First-principles data

compound	symmetry	case	experiment	theory	remark	result
Fe2PtAl3	P4/mmm, No. 123	(101) facet, 11.0 Å thick film	-	SOGGA	-	DOS near E_F (about ±0.2 eV) 0.713 states/eV per atom; spin polarization near E_F -23.64 %; largest on-site spin moment 2.683 μ_B
Mn2Fe2Pt3	Cm, No. 8	lattice parameters set to Mn2Fe2Co3 values	-	PBEsol	doubtful: a control may not isolate what it is meant to, or may not be quite as described	DOS near E_F (about ±0.2 eV) 1.018 states/eV per atom; spin polarization near E_F 2.85 %; largest on-site spin moment 0.833 μ_B
TiMo3	Fm-3m, No. 225	under biaxial strain of +3% in the (111) plane	-	HSE06	-	DOS near E_F (about ±0.2 eV) 0.645 states/eV per atom; Fermi-surface average of v_F 6.726 10⁵ m/s
GaGeBi2	Fm-3m, No. 225	-	-	LAK	doubtful	DOS near E_F (about ±0.2 eV) 0.656 states/eV per atom; Fermi-surface average of v_F 9.521 10⁵ m/s
MoRu5Si4	P4/mmm	-	-	r2SCAN+rVV10	doubtful	DOS near E_F (about ±0.2 eV) 0.230 states/eV per atom
CaMn2Bi2	P-3m1, No. 164	-	ordered moment = 3.85 μB (trigonal CaAl2Si2-type, for Mn, neutron diffraction)	r2SCAN	not the ground state	DOS near E_F (about ±0.2 eV) 0.349 states/eV per atom; spin polarization near E_F -68.07 %; largest on-site spin moment 4.415 μ_B
WNi3Ga2	P4/mmm, No. 123	-	-	HSE06	-	DOS near E_F (about ±0.2 eV) 0.430 states/eV per atom; G_Hill 69.34 GPa; Hill Young's modulus E_H 187.0 GPa; elastic stiffness c11 276.8 GPa; elastic stiffness c12 163.2 GPa; elastic stiffness c13 188.1 GPa
Ta4Mo	R-3m	+2.25% uniaxial strain along [11-20]	-	OFR2	-	DOS near E_F (about ±0.2 eV) 1.074 states/eV per atom; energy relative to the unstrained structure 4.603 meV/atom; uniaxial normal stress (compression negative) 4.016 GPa
Hf2Se3Te	P3m1	-1.5% uniaxial strain along [1-100]	-	rVV10	-	DOS near E_F (about ±0.2 eV) 0.205 states/eV per atom; energy relative to the unstrained structure 1.773 meV/atom; uniaxial normal stress (compression negative) -1.284 GPa
RuMn2Al3	P4/mmm, No. 123	-	-	r2SCAN	-	DOS near E_F (about ±0.2 eV) 0.382 states/eV per atom; spin polarization near E_F -19.76 %; largest on-site spin moment 3.050 μ_B
AlIn2Se2S2	C2/m, No. 12	-	-	SCAN	-	DOS near E_F (about ±0.2 eV) 0.221 states/eV per atom
Rb2WBr6	Fm-3m, No. 225	-	-	PBEsol	-	DOS near E_F (about ±0.2 eV) 1.092 states/eV per atom
VNi7Ge2	I4/mmm, No. 139	-	-	PBEsol	-	DOS near E_F (about ±0.2 eV) 0.442 states/eV per atom
RhCu2	Fd-3m, No. 227	-	-	PBEsol	-	DOS near E_F (about ±0.2 eV) 1.086 states/eV per atom; spin polarization near E_F -48.95 %; largest on-site spin moment 0.497 μ_B
B19 MoRh	Pmma	+3% shear strain between [100] and [001]	-	r2SCAN+D3(BJ)-ATM	-	DOS near E_F (about ±0.2 eV) 0.719 states/eV per atom; Fermi-surface average of v_F 5.250 10⁵ m/s; energy relative to the unstrained structure 4.421 meV/atom; shear stress 3.299 GPa
Co3IrGe4	C2/m, No. 12	-	-	r2SCAN	-	DOS near E_F (about ±0.2 eV) 0.500 states/eV per atom
La2V2C3	C2/m, No. 12	lattice parameters set to La2Cr2C3 values	-	SCAN	-	DOS near E_F (about ±0.2 eV) 0.510 states/eV per atom
V2Pd5	C2/c, No. 15	(001) facet, 3.5 Å thick film	-	PBEsol	-	DOS near E_F (about ±0.2 eV) 1.193 states/eV per atom; spin polarization near E_F 35.18 %; largest on-site spin moment 1.646 μ_B
TiN	P6_3/mmc, No. 194	starting from the NiAs-type structure	TiN (Fm-3m): plasma energy = 7 eV	r2SCAN	-	DOS near E_F (about ±0.2 eV) 0.380 states/eV per atom; Fermi-surface average of v_F 4.528 10⁵ m/s; ħω_p (directional average) 4.628 eV; Drude plasma frequency for light polarized in the basal plane 3.610 eV; c-axis Drude plasma frequency 6.180 eV; product of resistivity and electron mean free path, averaged over directions 11.15 10⁻¹⁶ Ω m²
HfIrCuAl	F-43m	-	-	PBEsol	-	DOS near E_F (about ±0.2 eV) 0.598 states/eV per atom; Fermi-surface average of v_F 4.151 10⁵ m/s; G_Hill 40.88 GPa; Hill Young's modulus E_H 114.3 GPa; elastic stiffness c11 216.8 GPa; elastic stiffness c12 172.8 GPa
LaIrSiO	P4/nmm	-	-	LDA	-	DOS near E_F (about ±0.2 eV) 0.201 states/eV per atom
MnRhPtIn	F-43m, No. 216	-	-	r2SCAN	-	DOS near E_F (about ±0.2 eV) 0.292 states/eV per atom; Fermi-surface average of v_F 7.303 10⁵ m/s; spin polarization near E_F 31.83 %; largest on-site spin moment 4.174 μ_B
Zr2PbAsTe2	P-4m2, No. 115	-	-	vdW-DF3-opt1	-	DOS near E_F (about ±0.2 eV) 0.412 states/eV per atom
Ru5Rh3	Im-3m, No. 229	lattice parameters set to Ru5Co3 values	-	HSE06	-	DOS near E_F (about ±0.2 eV) 0.817 states/eV per atom; spin polarization near E_F -12.51 %; largest on-site spin moment 1.743 μ_B